Calculated properties

With DFT (r2SCAN), we obtain for the neutral point defect Ptᵢ in ScPtZn [Cmcm, orthorhombic] (36-atom cell) a density of states within about 0.4 eV of the Fermi level of 0.443 states/eV per atom.

With r2SCAN+rVV10 shifted to the HSE06 gap, we obtain for RbMgInAs₂ [C2/m, monoclinic] a calculated onset above band gap of 0.06 eV, an onset of direct absorption at 10 per μm of 2.60 eV, a direct absorption at 589 nm of 7.8 per μm and an efficiency of an ideal solar cell 0.5 μm thick by direct absorption of 30.9 %.

Calculations on a Mo₅Si₃ contact on Si(111), with segregated As with r2SCAN with HSE06 band edges (remark: this method failed its lab check) yield an electron barrier of 0.58 eV and a hole barrier of 0.54 eV.

Calculations on Sr₃Pt₄In₄ [Immm, orthorhombic] with DFT (r2SCAN) yield an electrons per atom (filled shells, Pt 5d) of 9.3, a band centre from the Fermi level (filled shells, Pt 5d) of -2.88 eV, an electrons per atom (filled shells, In 5s) of 1.3, a band centre from the Fermi level (filled shells, In 5s) of -5.68 eV, an electrons per atom (filled shells, In 5p) of 2.2 and a band centre from the Fermi level (filled shells, In 5p) of -2.93 eV.

With DFT (r2SCAN), we obtain for AgBiPdS₃ [P2₁2₁2₁, orthorhombic] an electron density of states mass of 1.3 m_e, an effective density of conduction states at 300 K of 3.8e+19 per cm³, a distance to the next conduction band of 0.23 eV, a hole mass of 1.5 m_e, a hole density of states mass of 2.8 m_e and an effective density of valence states at 300 K of 1.2e+20 per cm³.

Calculations on Cs vacancy in CsSmSiS4 [P212121] with DD-RSH-CAM (remark: further charges may be stable; 4f levels left out) yield a transition level above valence band (0/-1) of 0.87 eV and a transition level below conduction band (0/-1) of 3.80 eV.

With DFT (r2SCAN), we obtain for Nb2CrMn3 [R-3m] a mean interband ε2 from 800 to 2500 nm of 42.

Calculations on scandium nitride [R3m, rhombohedral] with DFT (r2SCAN) yield a static dielectric constant of 12.5. Experimentally, ScN (Fm-3m) has a static permittivity of 29.5 (film, spectroscopic ellipsometry).

Calculations on CaCuSn₂ [P2₁/m, monoclinic] with DFT (r2SCAN) yield a volume of 23.9 Å³ per atom.

Calculations on C₂₆H₁₀N₄S₄ [P1̄, triclinic] with r2SCAN+rVV10 yield an electron effective mass of 1.70 electron masses.

Calculations on SrCaAuBi [F4̄3m, cubic] with r2SCAN+rVV10 yield a mean on site force constant (Sr) of 67 N/m, a mean on site force constant (Ca) of 46 N/m, a mean on site force constant (Au) of 13 N/m and a mean on site force constant (Bi) of 73 N/m.

Calculations on Zn₂GeN₂ [P1, triclinic] with DFT (r2SCAN) yield a density of 6.24 g/cm³, an energy above competing phases of 46 meV/atom, a cohesive energy of 3.50 eV/atom and a states at Fermi level of 0.07 per eV per atom.